When Fe5GeB2 in I4/mcm is calculated with r2SCAN meta-GGA, the shear modulus is 114 GPa, the Young's modulus is 287 GPa, the Poisson ratio is 0.26, the density is 7.55 g/cm³, the hydrostatic bulk modulus is 194 GPa and the universal anisotropy index is 0.32.
We ran r²SCAN+rVV10 on Zr3BiTe in P21/m and found that its bulk modulus is 78 GPa.
We ran r²SCAN with spin–orbit coupling on Co2 La1 Ni3 in Cmmm and found that its orbital moments (spins along b, Co) is 0.070 μB and its orbital moments (spins along a, Co) is 0.086 μB.
We ran r2SCAN meta-GGA on Au4 La3 Y1 in P4/mmm and found that its electrons per atom (filled shells, Au 5d) is 9.6 and its band centre from the Fermi level (filled shells, Au 5d) is -4.89 eV.
We ran HSE06 hybrid DFT on F6 Ge1 Li1 Sb1 in P3 and found that its calculated band gap is 5.35 eV.
We ran r2SCAN meta-GGA on Au2 Ga1 Mg3 in Immm and found that its resistivity times mean free path along worst axis is 24.2 ×10⁻¹⁶ Ω m².
We ran r2SCAN meta-GGA on C5 Hf1 Nb4 in R-3m and found that its formation energy is -0.81 eV/atom.
We ran MACE-MPA-0 (machine-learned potential) on C1 Pd1 Sc3 in I4/mcm and found that its lowest optical phonon at the zone centre (negative if imaginary) is -61.00 cm⁻¹.
When a cubic HfW2(110)/hexagonal AlN(11-20) junction is calculated with r²SCAN+rVV10, the shortest distance across is 2.02 Å and the interface dipole is 0.535 eV.
We ran r²SCAN+U on Mn1 O6 Ti1 V2 in P1 and found that its switching barrier upper bound is 280 meV/atom.
When Ba1 Ga1 Pt2 Zn1 in I-4m2 is calculated with r2SCAN meta-GGA, the mean Bader charge (Ba) is 1.31 e, the mean Bader charge (Pt) is -1.14 e, the mean Bader charge (Zn) is 0.44 e and the mean Bader charge (Ga) is 0.53 e.
Experimentally, FePt (P4/mmm) has an ordered moment of 2.8 μB (for Fe, by neutron diffraction, on a bulk sample). When L10 iron platinum in P4/mmm (at 3 GPa) is calculated with r²SCAN+SOC, the density of states within about 0.2 eV of the Fermi level is 0.605 states/eV per atom, the largest spin moment on one atom is 3.229 μB and the largest orbital moment on one atom, in size is 0.058 μB.
When Al1 Ga1 Pd4 Sc2 in P4/mmm is calculated with r2SCAN meta-GGA, the plasma frequency is 5.67 eV, the rms Fermi velocity is 6.45 ×10⁵ m/s, the resistivity times mean free path is 10.0 ×10⁻¹⁶ Ω m², the lowest plasma frequency is 5.59 eV, the highest plasma frequency is 5.72 eV and the resistivity times mean free path along best axis is 9.95 ×10⁻¹⁶ Ω m².
When B3 C2 K2 N1 in C2 is calculated with r²SCAN+rVV10, the calculated band gap is 0.00 eV.
We ran SG4 on Hf2 N1 Ti2 in Cmmm and found that its formation energy is -0.79 eV/atom.
We ran Boltzmann equation in r²SCAN on Ge1 Mg1 O6 Te1 in P-31c and found that its share of the lattice thermal conductivity that is tunnelling between modes at 300 K by the Boltzmann equation in r2SCAN is 3.23 %, its ratio of the best direction's lattice thermal conductivity to the worst's at 300 K by the Boltzmann equation in r2SCAN is 2.32, its lattice thermal conductivity in its worst direction at 300 K by the Boltzmann equation in r2SCAN is 6.35 W/(m K), its mean width of the phonons, as a share of their frequency, at 300 K by the Boltzmann equation in r2SCAN is 1.18 % and its mean lattice thermal conductivity in r2SCAN at 300 K is 11.9 W/(m K).
When lithium gallium telluride in P3m1 (lattice fixed to that of LiAlTe2) is calculated with WC, the density of states within about 0.2 eV of the Fermi level is 0.257 states/eV per atom and the mean Fermi velocity is 3.778 10⁵ m/s.
When Mg1 O6 Pb2 U1 in P2_1/c is calculated with r2SCAN meta-GGA, the electron mass (at 10° from the normal to the ab plane) is 8.3 m_e, the electron mass (along b) is 11 m_e and the electron mass (at 10° from a) is 20 m_e.
When Zn2Sn2Sb3As in C2 is calculated with r²SCAN+rVV10, the bulk modulus is 53 GPa.
When NiMg3 in Pm-3m is calculated with DFT-LDA, the bulk modulus is 67 GPa.
We ran HSE06+D3(BJ) on C4 S6 in P2_1/c and found that its lowest optical phonon at the zone centre (negative if imaginary) is 53.86 cm⁻¹.
We ran time-dependent r²SCAN on Al1 C1 N1 Si1 in P3m1 and found that its main peak of electron energy loss by TDDFT is 22.2 eV.
We ran r²SCAN+rVV10 and r²SCAN on Ag2 Cd1 Se2 Si1 Te2 in Fmm2 and found that its elastic constant (C11) is 70.7 GPa, its elastic constant (C12) is 35.1 GPa, its elastic constant (C13) is 44.6 GPa, its elastic constant (C22) is 82.0 GPa, its elastic constant (C23) is 46.5 GPa and its elastic constant (C33) is 62.8 GPa.
We ran r²SCAN+rVV10 on LaPdBi2 in I4/mmm and found that its mean Bader charge (La) is 1.50 e, its mean Bader charge (Pd) is -0.64 e and its mean Bader charge (Bi) is -0.43 e.